MgZrN2 [Pnma], at 600 K by DFT (r2SCAN) => lattice component of thermal conductivity (κl) 10 W/(m·K), kL (no isotope scattering) 10 W/(m·K), lattice thermal conductivity κL for 100 nm grains 6.2 W/(m·K), lattice contribution to the thermal diffusivity 3.5 mm²/s, CV/V 2.87 MJ/(m³ K), mode-heat-capacity-weighted average anharmonic linewidth as a percentage of frequency 2.6
BiScTeO6 [P-31c] by DFT (r2SCAN) => energy above the ground-state hull 24 meV/atom, cohesive energy per atom 4.80 eV atom⁻¹, crystal density 6.52 g/cc, formation energy with SOC -1.887 eV atom⁻¹
wurtzite GaN [P63mc], (10-10) surface by r2SCAN+D3 => surface semi-local DFT ionization potential (IP) 5.99 eV, surface electron affinity Eea calculated with a semilocal XC functional 3.57 eV [lab value: surface electron affinity = 4.06 eV ((10-10) face, scanning tunnelling spectroscopy in vacuum); GaN (P63mc): surface ionisation energy = 7.5 eV (p-type; sum of electron affinity and band gap)]
Nb₂Ta₂Ti [C2/m] by DFT (r2SCAN) => Ta quadrupolar coupling magnitude 184 MHz, position of the highest-frequency peak in the tantalum NQR spectrum 38.5 MHz, niobium electric field gradient (Vzz) 0.45 ×10²¹ V/m², EFG asymmetry parameter η at the Nb site 0.71, Nb quadrupolar coupling magnitude 3.47 MHz, position of the highest-frequency peak in the niobium NQR spectrum 0.554 MHz
C3H5NO2SZn [P212121], neutral N vacancy, N-rich by r2SCAN+rVV10 => formation enthalpy 3.3 eV
BaZrAs₂O₈ [C2/m] by DFT (r2SCAN) => density of states effective mass for electrons 2.5 m0, Nc at 300 K 1e+20 cm^-3, E_CB2 − E_CB1 0.77 eV, hole effective mass 4.0 m0, mdh* 6.5 m0, 300 K effective density of valence-band states NV 4.1e+20 cm^-3
PdPtRhTa [I4̄m2] by DFT (PBEsol) (remark: without LO-TO splitting) => highest-frequency Γ mode without LO–TO splitting 205 1/cm
SnTi₂CaO₆ [Amm2] by DFT (r2SCAN) => VB1–VB2 splitting 1.63 eV
Cd₄KAs₃ [R3̄m], CB electrons by r2SCAN+SOC (remark: The undoped crystal's own electrons and holes change the coefficient by 10 μV/K or more up to 10¹⁹ per cm³ at 300 K, up to 10¹⁹ at 600 K and up to 10¹⁹ at 900 K, and the second set's often at heavier doping and lower temperature too. Those values hang on the gap, and on giving electrons and holes the same relaxation time. r2SCAN usually makes a gap too narrow) => (PF/τ)_max (600 K, abs(S) ≥ 100 μV/K) 5.4 ×10¹⁰ W/(m K² s)
CuTlO [I4₁/a] by r2SCAN+U => mean atomic volume 20 A^3/atom
VTi₃C₃ [Cmcm], point defect Hf_{Ti} (site 2 of 2), 1 out of 12 by DFT (r2SCAN) => D(E) averaged from about 0.4 eV below to about 0.4 eV above EF 0.413 states/eV per atom
CdSbO₂F [P2₁/m] by DFT-LDA => hole conductivity effective mass (directional harmonic mean) 0.790 m0
InSeS [P2₁/c], absolute temperature 600 K by r2SCAN+rVV10 => heat-carrier mean free path (median) 15 nm, median vg (heat carriers) 1.7 km s⁻¹, median heat-carrier lifetime 7.8 ps
ZrCrSe₄ [P3m1], double counting: fixed, kelvin: 600 by r2SCAN+DMFT at 600 K with a fixed double counting => percentage of magnetic-ion-derived states at the poorer edge of the DMFT gap Eg, reported as 0 if Eg is zero or set by a wide band 0.00 %
In2CrTiF8 [P-1], (-111) surface, ending in F over F and F by r2SCAN+U+rVV10 => site-projected magnetic moment of the outermost Cr atoms 3.04 Bohr magnetons, site-projected magnetic moment of the outermost Ti atoms 0.02 Bohr magnetons
6H-SiC [P6₃mc], point defect Mn_{Si} (site 3 of 3), 1 out of 24 by DFT (r2SCAN) => unit cell dimension a 3.085 Å, c lattice constant 15.13 Å, mean dopant–neighbour distance over the 4 closest atoms 1.964 Å, change in average atomic volume 0.586 %
BaTb2O4 [Pnma] by DFT (r2SCAN) => first moment of the normalized barium partial phonon density of states 112 1/cm, first moment of the normalized terbium partial phonon density of states 140 1/cm, first moment of the normalized oxygen partial phonon density of states 360 1/cm
trigonal Ge₂Sb₂Te₅ (0001)/rhombohedral YOF (0001) interface by r2SCAN+rVV10 => ideal work of separation 0.24 J/m^2, shortest interatomic distance across the interface 3.19 Å, interface dipole potential 0.19 eV
Cs2Hg3F8 [C2/m] by DFT (r2SCAN) => cesium electric field gradient (Vzz) -5.84 ×10²¹ V/m², EFG asymmetry parameter η at the Cs site 0.78, Cs quadrupolar coupling magnitude 0.484 MHz, position of the highest-frequency peak in the cesium NQR spectrum 0.097 MHz
Co₄Fe₃Ge₂ [P3̄m1] by DFT (r2SCAN) (remark: without LO-TO splitting) => highest-frequency Γ mode without LO–TO splitting 283 1/cm
CuCrHfS4 [Imma], at 600 K by DFT (r2SCAN) => force from third-order IFCs as % of that from second-order IFCs at classical thermal displacements 26, four-phonon scattering as a percentage of all scattering of heat-carrying phonons 14, coherence contribution to lattice thermal conductivity in percent 7
TmNi2Ge2 [I4/mmm] by DFT (r2SCAN) => nickel electric field gradient (Vzz) 0.72 ×10²¹ V/m², EFG asymmetry parameter η at the Ni site 0.00, Ni quadrupolar coupling magnitude 2.81 MHz, position of the highest-frequency peak in the nickel NQR spectrum 1.41 MHz, germanium electric field gradient (Vzz) 6.93 ×10²¹ V/m², EFG asymmetry parameter η at the Ge site 0.00
FeBF₅ [C2/c] by r2SCAN+U shifted to the HSE06 gap => static refractive index n(0) 1.39, high-frequency relative permittivity 1.92, n(589 nm) 1.39, long-wavelength birefringence 0.032, optical anisotropy Δn (589 nm) 0.035, Abbe number 89
AlInSb₂ [P4̄m2], temperature: 300 by DFT (PBEsol) => c-axis lattice thermal conductivity at 300 K (BTE, PBEsol) 11.57 W/(m·K)
CuRh₅La₈ [I4̄] by DFT (r2SCAN) => bulk modulus B 57 GPa
Sb₈Se₃S₉ [P1̄], point defect Sn_{Sb}, 2i, frac. coords. 0.14 0.82 0.53, growth conditions minimizing the defect's E_form by r2SCAN+rVV10 with HSE06 band edges => defect formation energy ΔHD,q (q = +1, EF = EV) -0.01 eV, defect formation energy ΔHD,q (q = 0, EF = EV) 0.66 eV, defect formation energy ΔHD,q (q = -1, EF = EV) 1.13 eV
NbRb₃F₇ [Cm] by DFT (r2SCAN) => volume magnetization μ0M 0.054 T
Zr6IrPd [I4/mmm] by DFT (r2SCAN) => stiffness matrix element C11 185 GPa, stiffness matrix element C12 101 GPa, stiffness matrix element C13 97.2 GPa, stiffness matrix element C33 147 GPa, stiffness matrix element C44 68.1 GPa, stiffness matrix element C66 53.2 GPa
TiAsO4 [Cm] by r2SCAN+U => average QTAIM atomic volume of Ti 7.1 Å³, average QTAIM atomic volume of As 12.8 Å³, average QTAIM atomic volume of O 14.5 Å³
1L-InSe supported on Cu (110) by r2SCAN+rVV10 => unrelaxed work of separation W_sep 0.928 J/m^2, interfacial spacing 2.31 Å, contact work function 4.48 eV, shift of the vacuum level caused by the 2D overlayer -0.170 eV
CeLa₂Rb₃S₆ [C2/m] by r2SCAN+rVV10 => spin splitting between the valence band edges 2.02 eV, fully spin-polarised energy range at the bottom of the conduction band 0.05 eV
InMo3N5 [P31m] by DFT (r2SCAN) => largest atom-resolved magnetic moment 0.75 Bohr magnetons, volume magnetization μ0M 0.00 T, absolute DOS spin polarization at EF 0.00 %, ferromagnetic stabilization energy relative to the lowest competing magnetic order -55 meV per magnetic atom